Calculated properties

Within optB86b-vdW, alpha-Zr (P6_3/mmc, No. 194) (remark: without LO-TO splitting) is found to have a top optical phonon of 160 cm⁻¹.
Within r2SCAN+rVV10, AlSbO3 (R-3, No. 148) (remark: without LO-TO splitting) is found to have a top optical phonon of 785 cm⁻¹.
Within DFT-LDA, GaBP2 (P3m1, No. 156) (remark: without LO-TO splitting) is found to have a top optical phonon of 716 cm⁻¹.
Within MACE-MPA-0 (machine-learned potential), Hf3Sc2C4B (R3m, No. 160) (remark: without LO-TO splitting) is found to have a top optical phonon of 631 cm⁻¹.
Al3Rh (P-6m2, No. 187) was studied in vdW-DF2 (remark: without LO-TO splitting), where its top optical phonon equals 311 cm⁻¹.
Within BLYP, rock-salt LaP (at 2 GPa) (remark: without LO-TO splitting) is found to have a top optical phonon of 155 cm⁻¹.
Within r2SCAN meta-GGA, NbGa3Ra3Si2O14 (P1, No. 1) (remark: without LO-TO splitting) is found to have a top optical phonon of 998 cm⁻¹.
NaCl-type LaS ((001)-plane biaxial strain: -2.4%) was studied in GGA-PBE (remark: without LO-TO splitting), where its top optical phonon equals 286 cm⁻¹.
Si2GeSn (Pmm2, No. 25) ((001)-plane biaxial strain: +2.25%) was studied in PET-OMAD-S (machine-learned potential) (remark: without LO-TO splitting), where its top optical phonon equals 431 cm⁻¹.
Within GGA-PBEsol, CrB-type NbB (+1% uniaxial strain parallel to [010]) (remark: without LO-TO splitting) is found to have a top optical phonon of 629 cm⁻¹.
Within GGA-PBEsol, AlCuIrRu (P4mm, No. 99) (remark: without LO-TO splitting) is found to have a top optical phonon of 337 cm⁻¹.
Within r2SCAN meta-GGA, SrBa3Na4H12 (Pm, No. 6) (remark: without LO-TO splitting) is found to have a top optical phonon of 1051 cm⁻¹.
TaSiC2 (P3m1) was studied in GGA-PBEsol (remark: without LO-TO splitting), where its top optical phonon equals 730 cm⁻¹.
CsCl-type AuLu was studied in GGA-PBEsol (remark: without LO-TO splitting), where its top optical phonon equals 91 cm⁻¹.
Within GGA-PBEsol, CdCS3 (R-3c, No. 167) (remark: without LO-TO splitting) is found to have a top optical phonon of 906 cm⁻¹.
Within r2SCAN meta-GGA, In2Zn3Ge3N8 (Pc, No. 7) (remark: without LO-TO splitting) is found to have a top optical phonon of 768 cm⁻¹.
NbHfCN (P3m1, No. 156) was studied in r2SCAN meta-GGA (remark: without LO-TO splitting), where its top optical phonon equals 710 cm⁻¹.
Sc2Se3 (R-3m, No. 166) was studied in r2SCAN meta-GGA (remark: without LO-TO splitting), where its top optical phonon equals 295 cm⁻¹.
beta-MoB was studied in PET-OMAD-S (machine-learned potential) (remark: without LO-TO splitting), where its top optical phonon equals 668 cm⁻¹.
CdCN2 (R-3m, No. 166) was studied in PET-OMAD-S (machine-learned potential) (remark: without LO-TO splitting), where its top optical phonon equals 2031 cm⁻¹.
PbCl2-type BaBr2 was studied in GGA-PBEsol (remark: without LO-TO splitting), where its top optical phonon equals 133 cm⁻¹.
Within r2SCAN meta-GGA, NaCdP (P63/mmc) (remark: without LO-TO splitting) is found to have a top optical phonon of 284 cm⁻¹.
Within PET-OMAD-S (machine-learned potential), NaCl-type TlI (remark: without LO-TO splitting) is found to have a top optical phonon of 52 cm⁻¹. Experimentally, TlI (CsCl type, Pm-3m) has a zone-centre TO phonon of 52 cm⁻¹.
rock-salt ScN (at 6 GPa) was studied in PET-OMAD-S (machine-learned potential) (remark: without LO-TO splitting), where its top optical phonon equals 365 cm⁻¹. In the lab, ScN (Fm-3m) shows a highest zone-centre phonon of 340.7 cm⁻¹ (film, spectroscopic ellipsometry).
Within PET-OMAD-S (machine-learned potential), Li2AgAu (Fm-3m, No. 225) (remark: without LO-TO splitting) is found to have a top optical phonon of 407 cm⁻¹.
Within r2SCAN meta-GGA, α-Pt2Si (remark: without LO-TO splitting) is found to have a top optical phonon of 333 cm⁻¹.
hcp Hf (P6_3/mmc, No. 194) was studied in r2SCAN meta-GGA (remark: without LO-TO splitting), where its top optical phonon equals 94 cm⁻¹.
Within GGA-PBEsol, CaCN2 (R-3m, No. 166) ((0001)-plane biaxial strain: +1.5%, cell clamped out of plane) (remark: without LO-TO splitting) is found to have a top optical phonon of 2067 cm⁻¹. As measured, unstrained CaCN2 (R-3m) has a highest zone-centre phonon of 2031 cm⁻¹ (powder, IR absorption).
CuNb (P6_3/mmc, No. 194) was studied in MACE-MPA-0 (machine-learned potential) (remark: without LO-TO splitting), where its top optical phonon equals 298 cm⁻¹.
Within r2SCAN meta-GGA, B2 InPd (remark: without LO-TO splitting) is found to have a top optical phonon of 140 cm⁻¹.
Within GGA-PBEsol, wurtzite GaN (P63mc) (remark: without LO-TO splitting) is found to have a top optical phonon of 677 cm⁻¹. Experiment gives it a highest zone-centre phonon of 692 cm⁻¹ (300 K, inelastic x-ray scattering).
LuLaSe3 (P2_1/m, No. 11) was studied in GGA-PBE (remark: without LO-TO splitting), where its top optical phonon equals 196 cm⁻¹.